{"formula": "zinc monoselenide (ZnSe)", "xc": "r²SCAN+rVV10", "atomic volume [A^3/atom]": 23, "measured": "volume = 22.55 Å³/atom (diffraction)"}